First-principles data

tetragonal NbYO4(1 0 1) slab, d_slab = 14.0 Å by PBEsol (remark: doubtful: the cells may differ in a second way, such as a distortion that only some of them made, so their differences needn't come from the stated change) => calculated band gap 3.55 eV; vs measured: bulk NbYO4 (C2/c): band gap 4.1 eV (powder, absorption edge and luminescence excitation)